LuHf2TaO8 (space group P2) was studied in hybrid DFT (HSE06), where its calculated band gap E_g equals 5.50 eV.
matlockite-type BiOI was studied in hybrid DFT (HSE06), where its calculated band gap E_g equals 2.37 eV. When BiOI (P4/nmm) is measured, the band gap is 1.74 eV (matlockite, indirect).
Cd2InGe2N5 (space group C2221) was studied in hybrid DFT (HSE06), where its calculated band gap E_g equals 1.59 eV.
ZnC2PH6Cl (space group P21/c) was studied in DD-r2SCANH with spin-orbit coupling, where its calculated band gap E_g equals 5.62 eV.
Within DFT (r2SCAN), Pb2SnF6 (space group Cm) is found to have a calculated band gap E_g of 3.82 eV.
Within DFT-PBEsol, A15 Mo3Ir is found to have a calculated band gap E_g of 0.00 eV. Measurements on it find a band gap of 0 eV (a metal, no gap).
Within r2SCAN+rVV10, GeAsSe (space group Amm2) is found to have a calculated band gap E_g of 0.43 eV.
rock-salt LiF was studied in HSE06@PBE, where its calculated band gap E_g equals 11.44 eV. Experimentally, LiF (Fm-3m) has a band gap of 13.6 eV (NaCl structure).
Within r2SCAN+rVV10, Rh2PtBe4 (space group I4/mmm) is found to have a calculated band gap E_g of 0.00 eV.
Within AM05, TaMoCO (space group P3m1) (using the TaMoCN cell parameters) is found to have a calculated band gap E_g of 0.00 eV.
zinc-blende AlAs (space group F-43m) (at 1 GPa) was studied in hybrid DFT (HSE06), where its calculated band gap E_g equals 2.11 eV. Experiment gives AlAs (cubic, F-43m) at ambient pressure a band gap of 2.16 eV (indirect).
CdHfAs2 (space group R3m) (at 1 GPa) was studied in HSE06@PBE, where its calculated band gap E_g equals 1.22 eV.
RhNbO4 (space group I41md) was studied in hybrid DFT (HSE06), where its calculated band gap E_g equals 2.52 eV.
Within DFT-PBE, Ga3ScO6 (space group R32) is found to have a calculated band gap E_g of 3.38 eV.
Within DFT (r2SCAN), BaMg2Sb2 (space group P-3m1) is found to have a calculated band gap E_g of 1.19 eV.
Within r2SCAN+rVV10, GaAlN2 (space group P4/mmm) is found to have a calculated band gap E_g of 1.66 eV.